{"compound": "NaH", "space_group": "Fm-3m", "method": "DFT (PBE)", "remark": "doubtful", "directionally averaged linear coefficient of thermal expansion (CTE) at room temperature [ppm/°C]": 37.49, "thermodynamic Grüneisen parameter γ_th at room temperature": 1.284, "constant-pressure heat capacity at room temperature [J/(mol K)]": 36.18, "entropy at 298.15 K [J/(mol K)]": 39.10, "lab value": "linear thermal expansion coefficient = 64 10⁻⁶/K (300 to 673 K), heat capacity = 36.39 J/(mol K) (298 K), standard entropy = 40 J/(mol K) (298.15 K, evaluated compilation)"}
{"compound": "CsCd3ScS5", "space_group": "No. 160", "method": "PBEsol, quasi-harmonic to first order, at constant pressure", "isobaric heat capacity C_p at room temperature (PBEsol) [J/(mol K)]": 235}
{"compound": "SeO2", "space_group": "No. 64", "method": "a learned potential, harmonic, on a structure that the potential relaxed and DFT didn't", "MLIP ratio of the top to the bottom of the first phonon gap (1 if gapless)": 1.42, "vibrational zero-point energy calculated with a machine learning force field [meV atom⁻¹]": 70.1, "vibrational entropy at 298 K from a machine-learning potential [J/(mol K)]": 67.5, "lab value": "SeO2 (P42/mbc): standard entropy = 15.94 cal/(mol K) (298 K)"}
{"compound": "rock-salt KI", "method": "DFT-LDA", "directionally averaged linear coefficient of thermal expansion (CTE) at room temperature [ppm/°C]": 33.30, "thermodynamic Grüneisen parameter γ_th at room temperature": 1.568, "constant-pressure heat capacity at room temperature [J/(mol K)]": 51.40, "entropy at 298.15 K [J/(mol K)]": 101.50, "lab value": "linear thermal expansion coefficient = 42.6 10⁻⁶/K (313 K), Grüneisen parameter = 1.47 (NaCl structure, high-temperature limit), heat capacity = 52.93 J/(mol K) (298 K), standard entropy = 106.32 J/(mol K) (298.15 K)"}
{"compound": "HfSe2", "space_group": "P21/c", "method": "PET-OMAD-S (machine-learned potential)", "lowest zone-center optical phonon frequency (negative if imaginary) [1/cm]": 58.06, "directionally averaged linear coefficient of thermal expansion (CTE) at room temperature [ppm/°C]": 4.444, "thermodynamic Grüneisen parameter γ_th at room temperature": 0.421, "constant-pressure heat capacity at room temperature [J/(mol K)]": 71.91, "entropy at 298.15 K [J/(mol K)]": 114.54}
{"compound": "bunsenite (NiO)", "method": "PBEsol, harmonic", "top-to-bottom frequency ratio of the lowest-lying gap in the PBEsol phonon spectrum (1 when there is no gap)": 1, "zero-point vibrational energy calculated with PBEsol [meV atom⁻¹]": 52.1, "S_vib (298 K, PBEsol) [J/(mol K)]": 42.6, "harmonic C_v(298 K) from PBEsol [J/(mol K)]": 42.4, "lab value": "standard entropy = 9.2 cal/(mol K) (298 K), heat capacity = 42.6 J/(mol K) (273 K)"}
{"compound": "MoVC2", "space_group": "No. 164", "method": "DFT (PBEsol)", "lowest zone-center optical phonon frequency (negative if imaginary) [1/cm]": 198.3, "directionally averaged linear coefficient of thermal expansion (CTE) at room temperature [ppm/°C]": 6.047, "linear thermal expansion coefficient perpendicular to the c axis at room temperature [ppm/°C]": 8.025, "c-axis coefficient of thermal expansion (CTE) at room temperature [ppm/°C]": 2.089, "thermodynamic Grüneisen parameter γ_th at room temperature": 1.812, "constant-pressure heat capacity at room temperature [J/(mol K)]": 76.72}
{"compound": "LiMgSCl", "space_group": "P4/nmm", "method": "PBEsol, harmonic", "top-to-bottom frequency ratio of the lowest-lying gap in the PBEsol phonon spectrum (1 when there is no gap)": 1, "zero-point vibrational energy calculated with PBEsol [meV atom⁻¹]": 39.2, "S_vib (298 K, PBEsol) [J/(mol K)]": 109.6, "harmonic C_v(298 K) from PBEsol [J/(mol K)]": 90.8}
{"compound": "Li2Si3B2O10", "space_group": "No. 152", "method": "a learned potential, harmonic, at constant volume, on a structure that the potential relaxed and DFT didn't", "harmonic vibrational heat capacity at T = 298 K using a machine-learning force field (MLFF) [J/(mol K)]": 238}
{"compound": "LiMg2Ag3", "space_group": "P-3m1", "method": "PET-OMAD-S (machine-learned potential)", "directionally averaged linear coefficient of thermal expansion (CTE) at room temperature [ppm/°C]": 25.11, "thermodynamic Grüneisen parameter γ_th at room temperature": 1.994, "constant-pressure heat capacity at room temperature [J/(mol K)]": 145.80, "entropy at 298.15 K [J/(mol K)]": 222.72}
{"compound": "NaGaTe2", "space_group": "No. 140", "system": "element: Na", "method": "PBEsol, harmonic, at constant volume", "harmonic C_v(298 K) from PBEsol [J/(mol K)]": 96.8}
{"compound": "ZrRh2P2", "space_group": "No. 164", "method": "PBEsol, quasi-harmonic to first order, at constant pressure, with the electrons' part, if any", "isobaric heat capacity C_p at room temperature (PBEsol) [J/(mol K)]": 114.0}
{"compound": "Heusler AuAgZn2", "method": "PET-OMAD-S (machine-learned potential)", "lowest zone-center optical phonon frequency (negative if imaginary) [1/cm]": 95.79, "directionally averaged linear coefficient of thermal expansion (CTE) at room temperature [ppm/°C]": 21.44, "thermodynamic Grüneisen parameter γ_th at room temperature": 2.879, "constant-pressure heat capacity at room temperature [J/(mol K)]": 102.40, "entropy at 298.15 K [J/(mol K)]": 176.52}
{"compound": "Ba2Sn", "space_group": "No. 189", "system": "temperature: 600", "method": "PET-OMat, anharmonic (SCPH), on a structure that the potential relaxed and DFT didn't", "SCPH vibrational entropy S_vib at 600 K (MLIP) [J/(mol K)]": 216.9, "temperature above which the structure is dynamically stable by SCPH with a machine-learning interatomic potential [K]": 0.0, "anharmonicity measure σ^A at 600 K without zero-point motion (SCPH, machine-learned potential)": 0.38}
{"compound": "Li3CrF6", "space_group": "No. 146", "method": "harmonic phonons (r2SCAN+U, with PBEsol+U's Born charges)", "ratio of upper to lower edge of the lowest phonon band gap (r2SCAN+U, 1 if no gap)": 1, "zero-point energy (r2SCAN+U) [meV atom⁻¹]": 60.6, "lattice vibrational entropy at 298 K from r²SCAN+U harmonic phonons [J/(mol K)]": 192, "r2SCAN+U harmonic constant-volume heat capacity at 298 K [J/(mol K)]": 200}
{"compound": "Tb2Re2C3", "space_group": "No. 12", "method": "PET-OMat, quasi-harmonic to first order, at constant pressure, on a structure that the potential relaxed and DFT didn't", "C_p at room temperature (MLIP) [J/(mol K)]": 139.3}